First-principles data

At the DD-RSH-CAM level, ordered InSn₀.₅Ge₀.₅Te₃ (space group P31m) shows a calculated VBM–CBM gap of 0.9 eV.

According to r2SCAN+D3(BJ), ZrNbGe₂Sb₂ (space group P4mm) ((001) biaxial strain, ε∥ = -3%, ε⊥ = 0) has a calculated VBM–CBM gap of 0.0 eV.

According to r²SCAN, titanium monocarbide (space group P6̄m2) has a calculated VBM–CBM gap of 0.0 eV.

At the HSE level, Sc₂GeSe₄ (space group Fd3̄m) shows a calculated VBM–CBM gap of 1.3 eV.

According to WC, PbHg₂Zn₃Se₆ (space group Pmm2) (using the CdHg₂Zn₃Se₆ cell parameters) has a calculated VBM–CBM gap of 0.4 eV.

According to HSE, a disordered solid solution of Sn₀.₉₅₂W₀.₀₄₈S₂ (space group P3̄m1) has a calculated VBM–CBM gap of 1.2 eV.

When Ba2BiTaO6 (R-3) is measured, the band gap is 3.2 eV (film, 40 nm, optical absorption). At the HSE level, Ba₂BiTaO₆ (space group R3̄) ((101̄0) biaxial strain, ε∥ = +2%, ε⊥ = 0) (remark: doubtful: the cells may differ in a second way, such as a distortion that only some of them made, so their differences needn't come from the stated change) shows a calculated VBM–CBM gap of 3.6 eV.

At the PBEsol+DMFT level, VPt2Ge (space group I4/mmm) (on the lattice of VNi2Ge) shows a calculated VBM–CBM gap of 0.0 eV.

According to HSE, C₂₂H₃₆MnN₆O₁₂ (space group P1̄) has a calculated VBM–CBM gap of 3.4 eV.

According to HSE12, Na4K2I5Cl (space group C2/m) has a calculated VBM–CBM gap of 4.8 eV.

According to r2SCAN+rVV10, Rb₄Ce₃ScTe₈ (space group R3̄m) has a calculated VBM–CBM gap of 0.9 eV.

According to r²SCAN, Ba₂CaAu₂ (space group P4/mbm) has a calculated VBM–CBM gap of 0.0 eV.

At the HSE level, MnOCl (space group P21/m) shows a calculated VBM–CBM gap of 2.2 eV.

At the HSE level, BaReN₃ (space group Cmcm) shows a calculated VBM–CBM gap of 0.0 eV.

According to HSE, Ba₂CoAgC (space group P4/mmm) has a calculated VBM–CBM gap of 0.0 eV.

According to HSE, Rb2PuHfTe4 (space group P2/m) has a calculated VBM–CBM gap of 0.0 eV.